Calculated properties

1. K3Sr5Sm4AsS11 [Pmma]: r2SCAN+rVV10 E<sub>form</sub> -2.25 eV per atom
2. Li<sub>2</sub>PbS<sub>2</sub>Se<sub>2</sub>Sn [P2, No. 3], +1.5% biaxial strain in the (001) plane, other dimensions held: LDA calculated band gap 1.68 eV
3. Br<sub>6</sub>NaO<sub>2</sub>W<sub>2</sub> [Imm2, No. 44]: r2SCAN+U+rVV10 highest spin moment in any atom-centred sphere 0.69 μ_B
4. Rb3CaNp2S6 [C2/m]: HSE calculated smallest valence-to-conduction band separation at the same k-point 0.64 eV
5. Rh-Ga compound RhGa<sub>3</sub> [P4<sub>2</sub>/mnm, No. 136]: revPBE+D3 length of lattice vector a 6.488 angstrom, length of lattice vector c 6.466 angstrom; vs observed: a = 6.481, c = 6.527 Å (powder XRD)
6. strontium tantalum nitride Sr<sub>2</sub>TaN<sub>3</sub> [C2/c, No. 15], Ti on the Ta site (Ti<sub>Ta</sub>), in the growth that favours it most: r2SCAN with HSE06 band edges energy of defect formation with the Fermi level at the gap centre 0.35 eV
7. MnZrS4 [P2/m]: r2SCAN+rVV10 shifted to the HSE06 gap long-wavelength index of refraction 3.43, clamped-ion dielectric permittivity ε(∞) 11.8, real part of the complex refractive index at 589 nm 3.85, birefringence Δn at long wavelengths 0.704, double refraction for 589 nm light 0.867, direct absorption edge (α = 1 μm⁻¹) 1.20 eV
8. beryllium zinc sulfide BeZn<sub>3</sub>S<sub>4</sub> [P-43m, No. 215]: GGA-PBEsol static relative permittivity 8.7
9. CsNpV2O8 [C2/m]: r2SCAN+U m(Np) 1.76 μ_B
10. Li2SrYF8 [I-4]: HSE calculated energy gap for one spin direction 10.38 eV
11. Ta-Nb-In compound TaNb<sub>4</sub>In [C2/m, No. 12]: r²SCAN lightness (L*) 80, a* value 0.00, CIE b* 4, C* value in CIELAB color space 4
12. BaYb2CoO5 [Pnma]: r2SCAN+U E_above_hull 0.0 meV/atom, crystallographic density D<sub>x</sub> 8.59 g/cm^3, formation energy per atom including spin-orbit coupling -2.944 eV per atom
13. iridium gallium oxide IrGaO<sub>4</sub> [I4<sub>1</sub>md, No. 109]: HSE lowest optical-branch frequency at the BZ center (negative for an imaginary mode) 146.6 cm^-1
14. Bi<sub>2</sub>Te<sub>3</sub>/PbI<sub>2</sub> van der Waals heterostructure: r2SCAN+rVV10 E<sub>bind</sub> 10.2 meV Å⁻², vdW gap width 3.73 angstrom
15. K3Na3ScCl8 [R-3m]: HSE calculated band gap 1.67 eV
16. monoclinic GeP, H interstitial defect (H<sub>i</sub>), in the growth that favours it most: r2SCAN+rVV10 with HSE06 band edges energy of defect formation with the Fermi level at the gap centre 1.55 eV
17. Cd4HgSeTe4 [Imm2], (100) surface, 4.5 Å film: HSE surface energy γ 0.17 J/m²
18. Fe4ZnAl5 [Pmmm]: r²SCAN Fe 3d PDOS at E<sub>F</sub> (states/eV/Fe atom) 0.55, Zn 3d PDOS at E<sub>F</sub> (states/eV/Zn atom) 0.017, Al 3p PDOS at E<sub>F</sub> (states/eV/Al atom) 0.13
19. RbCdAuS2 [Pcca], electrons: HSE06 + spin-orbit coupling maximum power factor divided by relaxation time at 600 K with a Seebeck coefficient magnitude of at least 100 μV/K 14 ×10¹⁰ W/(m K² s)
20. calcium nitride Ca<sub>3</sub>N<sub>2</sub> [Pnma, No. 62]: r²SCAN volume per atom 16.1 Å³/atom
21. AsIrNiO<sub>6</sub> [P-31c, No. 163]: r2SCAN+U volume per atom 10.2 Å³/atom
22. calcium copper oxide Ca<sub>2</sub>Cu<sub>2</sub>O<sub>5</sub> [Pna2<sub>1</sub>, No. 33]: r²SCAN elastic stiffness C11 120 GPa, elastic stiffness C12 25.8 GPa, elastic stiffness C13 65.5 GPa, elastic stiffness C22 95.9 GPa, elastic stiffness C23 44.4 GPa, elastic stiffness C33 191 GPa
23. tungsten germanide WGe<sub>2</sub> [I4/mmm, No. 139], -1% biaxial strain in the (001) plane: GGA-PBEsol lowest optical-branch frequency at the BZ center (negative for an imaginary mode) 180.2 cm^-1
24. Ti-Cr-Ni-Al compound TiCrNiAl [F-43m, No. 216], +1.2% uniaxial strain along [001]: GGA-PBEsol (remark: without LO-TO splitting) maximum zone-center phonon frequency (no LO-TO splitting) 334 cm^-1
25. ordered Hf<sub>1.5</sub>Zr<sub>0.5</sub>Si [Fmm2, No. 42]: r²SCAN interband imaginary permittivity ε″ at 3 eV 17, interband imaginary permittivity ε″ at 5 eV 8.2
26. Ru5Pt4 [I4/mmm]: r²SCAN interband imaginary permittivity ε″ at 3 eV 19, interband imaginary permittivity ε″ at 5 eV 5.7
27. F<sub>6</sub>Fe<sub>4</sub>O [P4<sub>2</sub>/nmc, No. 137]: r2SCAN+U upper limit of the phonon spectrum 541 cm^-1, maximum longitudinal phonon frequency at the Gamma point 540 cm^-1, mean phonon frequency 260 cm^-1, Debye temp. (from avg. phonon frequency) 499 K, largest gap in the phonon spectrum 0 cm^-1, zero-point energy correction 48.4 meV/atom
28. barium iron rhodium oxide BaFeRhO<sub>6</sub> [P312, No. 149], at 600 K: r2SCAN+U median group velocity v<sub>g</sub> of the heat carriers in the direction of maximum thermal conductivity 2.1 km s⁻¹, median relaxation time of heat-carrying phonons along the highest-κ direction 2.9 ps
29. Ba-Sr-Zn compound BaSr<sub>4</sub>Zn [P4/mmm, No. 123]: r²SCAN crystallographic density D<sub>x</sub> 3.18 g/cm^3
30. L12 MnZn3 [Pm-3m], double counting: fixed, bands: r2scan, kelvin: 600: r2SCAN+DMFT at 600 K with a fixed double counting magnetic-ion contribution to the states at the poorer edge of the DMFT gap (0 if there is no gap or a wide band sets it) 0.00 %
31. scandium selenide Sc<sub>5</sub>Se<sub>6</sub> [C2/m, No. 12]: r²SCAN bare Drude plasma energy 3.90 eV, minimum unscreened plasma energy over polarizations 3.52 eV, position of the lowest plasmon resonance 1.70 eV, width of the transparent window on the high-energy side of the plasmon 0.00 eV, solar absorptance α<sub>s</sub> (opaque) 59 %, luminous transmittance T<sub>lum</sub> for a 10 nm thin film 82 %
32. amorphous silicon aluminum tellurium oxide (Si/(Si+Al+Te) = 0.38, Al/(Si+Al+Te) = 0.05): r2SCAN with HSE06's shift (remark: a learned potential made the glass) calculated optical gap E<sub>opt</sub> from Tauc extrapolation 3.796 eV, RI at 633 nm 1.902